Computed values

crystal, space group, system, lab value, theory, remark, result
cubic Bi4Au3Gd3, I-43d, -, -, r2SCAN+rVV10, -, electron effective mass 0.23 m_0
cubic AgPd3Se, Pa-3, -, -, r2SCAN, "metallic, and in good metals electrons carry most of the heat", Pugh ratio (K/G) 5.46; longitudinal elastic wave velocity (v_l) 3.90 km s⁻¹; transverse speed of sound 1.50 km s⁻¹; mean acoustic wave velocity 1.70 km s⁻¹; θ_D 199 K; minimum lattice thermal conductivity 0.59 W m⁻¹ K⁻¹
orthorhombic NiCo3Ir, Imm2, under biaxial strain of -1% in the (010) plane, -, PBEsol, -, cell length a 2.528 angstrom; lattice parameter b 3.540 angstrom; cell length c 12.35 angstrom; mass per unit volume 12.85 g/cm³; average nearest-neighbor distance 2.400 angstrom; distance from nickel to the closest atom in its first coordination shell 2.358 angstrom
spinel Ni2GeO4, -, -, -, Boltzmann equation in r2SCAN+U, without scattering by spins, "κ_lat anisotropy ratio (max/min) at room temperature from BTE calculations using r2SCAN with a Hubbard U correction 1.00; κ_lat along the lowest-conductivity axis (T = 300 K, BTE, r²SCAN+U) 35.75 W m⁻¹ K⁻¹; r2SCAN+U direction-averaged lattice thermal conductivity κ_L at room temperature 35.8 W m⁻¹ K⁻¹"
cubic spinel Zn2GeO4, Fd-3m, -, "Zn2GeO4 (R-3): static permittivity = 7.02 (polycrystal, infrared dispersion analysis)", r2SCAN, -, ε_s 11.8
tetragonal PbTlI3, I4/mcm, -, -, PET-OMat-S (machine-learned potential), -, lowest ω_opt(Γ) (< 0 if imaginary) -32.26 cm-1
rhombohedral Co3MnSi4, R3, -, -, r2SCAN, -, stiffness coefficient c11 413 GPa; stiffness coefficient c12 135 GPa; stiffness coefficient c13 135 GPa; stiffness coefficient c33 425 GPa; stiffness coefficient c44 140 GPa; stiffness coefficient c14 -10.6 GPa
rhombohedral PtCuF6, R-3, -, -, r2SCAN+rVV10, doubtful: it includes the strain energy of another functional's geometry, heat of formation -1.65 eV atom⁻¹
tetragonal TiAl3(112)/monoclinic ZnSiO3(110), -, -, -, r2SCAN+rVV10, -, shortest nearest-neighbour distance across the interface 1.89 angstrom; interfacial dipole shift -1.24 eV
trigonal ZnCuSr2O2Se2, P3m1, at T = 300 K, -, r2SCAN, -, κ_lat 3.8 W m⁻¹ K⁻¹; lattice thermal conductivity κ_pure of isotopically pure material 3.8 W m⁻¹ K⁻¹; lattice thermal conductivity at a crystallite size of 100 nm 2.8 W m⁻¹ K⁻¹; thermal diffusivity α (lattice only) 2.0 mm²/s; constant-volume volumetric heat capacity ρc_v 1.86 MJ/(m³ K); heat-capacity-weighted anharmonic linewidth (% of frequency) 1.8
rhombohedral InGeTe2, R-3m, under uniaxial strain of -1% in the [1-100] direction, -, PET-OMat-S (machine-learned potential), -, average volume per atom 28.7 Å3/atom
rhombohedral CaSiB2O6, R-3, -, -, r2SCAN, -, mass per unit volume 3.28 g/cm³; energy relative to the most stable decomposition products 64 meV per atom; cohesive energy 6.49 eV atom⁻¹